| compound | space group | system | measured | functional | remark | result |
|---|---|---|---|---|---|---|
| N2 O1 Sr1 W1 | P1 | nitrogen-on-oxygen antisite, site 1a at 0.77 0.72 0.27 | - | r2SCAN with HSE06 band edges | - | no. of unpaired e⁻ (charge +2) 1; no. of unpaired e⁻ (charge +1) 0.00; no. of unpaired e⁻ (charge -1) 0.00 |
| orthorhombic AlInN2(100) [wurtzite (11-20)] covered by cubic GaP(110) | - | - | - | r2SCAN+rVV10 with HSE06 band edges | - | valence band offset (GaP relative to AlInN2) 0.64 eV; conduction band offset (GaP relative to AlInN2) 0.34 eV |
| Ba3Pt4In7 | C2/m | - | - | r2SCAN | - | worst-axis ρ0λ 42.7 ×10⁻¹⁶ Ω m² |
| Mg8ZnN6 | P63/mcm | holes | - | HSE06 with spin–orbit coupling | - | Seebeck coefficient at 300 K and a carrier concentration of 1e+18 cm⁻³ 693 uV/K; Seebeck coefficient at 300 K and a carrier concentration of 1e+19 cm⁻³ 494 uV/K; Seebeck coefficient at 300 K and a carrier concentration of 1e+20 cm⁻³ 296 uV/K; Seebeck coefficient at 300 K and a carrier concentration of 1e+21 cm⁻³ 103 uV/K |
| NbAu4Ag intermetallic | P4/mmm | - | - | GAM | - | density of states N(E) averaged over approximately EF ± 0.4 eV 0.519 states/eV per atom |
| Nb6FeNi | Pm-3 | - | - | r2SCAN | - | mean sphere-integrated spin moment per Fe atom 2.51 μ_B |
| Ag3PO4 | Pmn21 | - | - | r2SCAN | - | stiffness coefficient c44 5.2 GPa; stiffness coefficient c55 5.7 GPa; stiffness coefficient c66 2.6 GPa |
| C4H7AsO2S2 | Fdd2 | - | - | r2SCAN+rVV10 shifted to the HSE06 gap | - | refractive index n (λ → ∞) 1.94; ε_inf 3.78; refractive index at 589 nm 2.00; Δn(λ → ∞) 0.101; birefringence Δn at 589 nm 0.125; Vd 25 |
| lanthanum yttrium gallium nitride La2YGaN | P4/mmm | - | - | r2SCAN | - | Im ε_inter at ħω = 3 eV 10; Im ε_inter at ħω = 5 eV 8.9 |
| ZrTiCo2Cu2In2 | P-4m2 | +0.8% biaxial strain in the (110) plane | - | r2SCAN | - | frequency of the lowest Γ-point optical mode (negative values denote imaginary frequencies) 65.78 cm^-1 |
| thallium cadmium tin telluride Tl2CdSnTe4 | I-42m | - | - | r2SCAN+rVV10 | - | avg. Bader vol. (Tl) 29.5 Å³; avg. Bader vol. (Cd) 22.1 Å³; avg. Bader vol. (Sn) 23.5 Å³; avg. Bader vol. (Te) 39.2 Å³ |
| amorphous Zr85Ta9Si6 oxide | - | - | - | r2SCAN+rVV10 | a learned potential made the glass; this method failed its lab check; its conductivities tend to be low | κAF at 300 K 0.994 W m⁻¹ K⁻¹; thermal diffusivity (300 K) 0.398 mm²/s |
| C3 Ge2 | Imm2 | - | - | r2SCAN-L | - | density of states N(E) averaged over approximately EF ± 0.2 eV 0.147 states/eV per atom |
| Ca3Ni2Sn7 | Cmmm | (100) surface, no spin | - | r2SCAN+rVV10 | - | surface energy γ 0.84 J/m² |
| terbium rhodium boride TbRh4B4 | P42/nmc | - | - | r2SCAN | - | worst-axis ρ0λ 17.7 ×10⁻¹⁶ Ω m² |
| HfAu intermetallic | P4/nmm | (001) surface plane, top layer Au, then Hf | - | r2SCAN | - | isotropic surface stress f (tensile positive) 3.0 N/m |
| calcium metagermanate wollastonite | - | - | - | r2SCAN | - | Eg (r2SCAN, 300 K) 3.41 eV |
| ScInSn2 intermetallic | P4/mmm | - | - | r2SCAN | - | Im ε_inter at ħω = 0.5 eV 85; Im ε_inter at ħω = 0.75 eV 59; Im ε_inter at ħω = 1 eV 44; Im ε_inter at ħω = 1.25 eV 42; Im ε_inter at ħω = 1.5 eV 36; Im ε_inter at ħω = 2 eV 24 |
| TlOBr | Pmmn | - | - | r2SCAN+rVV10 | - | calculated Eg (1L) 1.44 eV; calculated Eg,dir (monolayer) 1.51 eV; calculated monolayer band gap with spin-orbit coupling 1.44 eV |
| hexagonal WC | P-6m2 | -1.2% uniaxial strain along [1-100] | unstrained WC (P-6m2): volume = 10.32 Å³/atom (diffraction) | r2SCAN | - | mean atomic volume 10.3 Å3/atom |
| Bi2 O9 Si3 | P63/m | +0.75% biaxial strain in the (10-10) plane | - | PBEsol | - | CBM effective mass 0.81 m_e |
| barium rhodium iridium oxide Ba4RhIr2O10 | Cmc21 | - | - | r2SCAN | - | hole effective mass along the a axis 3.6 m_e; hole effective mass along [001] 5.2 m_e; hole effective mass along the b axis 22 m_e |
| Sb2OTe2 | C2/m | - | - | HSE06 with spin–orbit coupling | - | thermoelectric power of the undoped crystal at 300 K -235 uV/K; thermoelectric power of the undoped crystal at 600 K -156 uV/K; thermoelectric power of the undoped crystal at 900 K -130 uV/K |
| sodium iridium oxide Na6IrO6 | R-3 | - | - | r2SCAN shifted to the HSE06 gap | - | refractive index perpendicular to the c axis at 589 nm 2.36; n (E ∥ c, λ = 589 nm) 2.33 |
| ordered AuIn0.5Al1.5 | R-3m | - | - | r2SCAN | - | net magnetization 0.00 Bohr magnetons per atom |
| CoPTe | Pca21 | - | - | r2SCAN | - | energy offset between the first and second valence bands 0.19 eV |
| cerium rhenium hydride CeReH9 | P63/mmc | - | - | r2SCAN | - | dip position in the reflection spectrum 520 nm; reflectance at the dip 11 % |
| As5 Cs3 O9 | P31m | CB electrons | - | r2SCAN with spin–orbit coupling | - | Seebeck coefficient at 600 K and a carrier concentration of 1e+18 cm⁻³ -539 uV/K; Seebeck coefficient at 600 K and a carrier concentration of 1e+19 cm⁻³ -342 uV/K; Seebeck coefficient at 600 K and a carrier concentration of 1e+20 cm⁻³ -160 uV/K; Seebeck coefficient at 600 K and a carrier concentration of 1e+21 cm⁻³ -53 uV/K |
| potassium triiodomercurate(II) (KHgI3) | Pna21 | - | - | r2SCAN, of the electrons alone, at long wavelengths | - | birefringence Δn 0.075; refractive index 2.025 |
| lanthanum vanadium oxide La3VO6 | Cmc21 | - | - | HSE06, on the structure from r2SCAN, of the electrons alone, at long wavelengths | - | birefringence Δn 0.037; refractive index 2.012 |
| tungsten boride W5B21 | P63/m | - | - | r2SCANh | perhaps far from converged in the k-mesh; in the model cell's axes, which needn't be the real crystal's | elastic stiffness coefficient c11 660 GPa; elastic stiffness coefficient c12 109 GPa; elastic stiffness coefficient c13 149 GPa; elastic stiffness coefficient c33 576 GPa; elastic stiffness coefficient c44 275 GPa; elastic stiffness coefficient c66 276 GPa |
| Ca3Ga2N4 | C2/c | - | density = 4.211 g/cm³ (α, monoclinic, X-ray density) | r2SCAN | - | ρ_calc 4.27 g/cm³; formation energy ΔEcp relative to the most competing phases -36 meV per atom; cohesive energy 4.39 eV per atom |